Simulation summary

Q: What does r2SCAN+rVV10 give for CsRbC2O4 (Pmc2_1, #26)?
A: The calculated E_gap is 3.46 eV.

Q: What does HISS give for MnAl6Si2 (P-62m, #189)?
A: The calculated E_gap is 0.00 eV.

Task: estimate the vdW-DF2 result for MgPb4Zn2Te7 (Imm2, #44).
Answer: calculated E_gap 0.28 eV

Q: What does HSE give for KP3I4 (P-1, #2)?
A: The calculated E_gap is 2.37 eV.

Experiment gives CdS (hexagonal) at ambient pressure a band gap of 2.5 eV (direct, bulk).
Q: What does r2SCAN+SOC give for CdS (R3m) (at 6 GPa)?
A: The calculated E_gap is 1.77 eV.

Q: What does r²SCAN give for BaMgO2 (P3_121, #152)?
A: The calculated E_gap is 3.79 eV.

Experiment gives BeO (wurtzite, P63mc) a band gap of 10.6 eV.
Task: estimate the HSE result for rock salt BeO.
Answer: calculated E_gap 10.30 eV

Experimentally, unstrained Al2O3 (θ, C2/m) has a band gap of 7.4 eV.
Task: estimate the HSE result for θ-Al2O3 (C2/m) (+1.12% shear strain between [100] and [010]).
Answer: calculated E_gap 6.59 eV